{"compound": "RbGaH2AsO4F3", "space_group": "C2/c", "method": "DFT-r2SCAN", "m_h* (6° from a) [m_0]": 11, "hole effective mass along [010] [m_0]": 15, "valence-band hole effective mass at an angle of 6° to the reciprocal axis c* [m_0]": 18}
{"compound": "Ti2V3CN4", "space_group": "P-6m2", "method": "PET-OMat-S (machine-learned potential)", "C44 [GPa]": 128.3, "VRH Poisson's ratio": 0.244, "longitudinal acoustic velocity (polycrystalline average) [km/s]": 9.819, "shear sound speed (polycrystalline) [km/s]": 5.713, "Debye temperature from elastic wave velocities [K]": 900.5}
{"compound": "MgNiSi", "space_group": "Pnma", "system": "(100) surface, no spin", "method": "DFT-r2SCAN", "surface energy per unit area [J/m²]": 1.36}
{"compound": "MgIr4Ge6", "space_group": "I-42m", "method": "DFT-r2SCAN", "wavelength of the reflectance dip [nm]": 600, "R at the reflectance dip [%]": 39}
{"compound": "perovskite BaZrS3", "space_group": "Pnma", "method": "r2SCAN0", "theoretical bandgap energy [eV]": 2.69, "experimental value": "band gap 1.94 eV (powder)"}
{"compound": "Ba2 Bi1 Sn8", "space_group": "P-1", "method": "DFT-r2SCAN", "elastic tensor component C11 [GPa]": 66.4, "elastic tensor component C12 [GPa]": 29.9, "elastic tensor component C13 [GPa]": 27.3, "elastic tensor component C22 [GPa]": 59.0, "elastic tensor component C23 [GPa]": 28.5, "elastic tensor component C33 [GPa]": 60.1}
{"compound": "β-ditin pyrophosphate", "space_group": "P-1", "method": "r2SCAN shifted to the HSE06 gap", "refractive index at 589 nm for light polarized at 46° to a": 1.81, "refractive index n at 40° from [010] (λ = 589 nm)": 1.84, "refractive index at 589 nm for light polarized at 44° to a": 1.87}
{"compound": "Ba2 In1 O1 Sr1", "space_group": "P4/mmm", "method": "r2SCAN+rVV10", "formation enthalpy [eV/atom]": -1.45}